First-principles data

When U2Si (space group C2/m) is calculated with PBE, the volume is 19.4 Å³ per atom. Experiment gives Re (P63/mmc) at ambient pressure a volume of 14.71 Å³/atom (diffraction). We ran r2SCAN on hcp rhenium (at 2.5 GPa) and found that its volume is 14.6 Å³ per atom. Experiment gives TiNiSn (F-43m) a volume of 17.47 Å³/atom (diffraction). When half-Heusler titanium nickel tin is calculated with MS2, the volume is 16.9 Å³ per atom. We ran PBEsol on ordered Mg₀.₁₂₅Zn₀.₈₇₅S₀.₇₅Se₀.₂₅ (space group P3m1, #156) (-1.5% biaxial strain in the (0001) plane) and found that its volume is 20.0 Å³ per atom.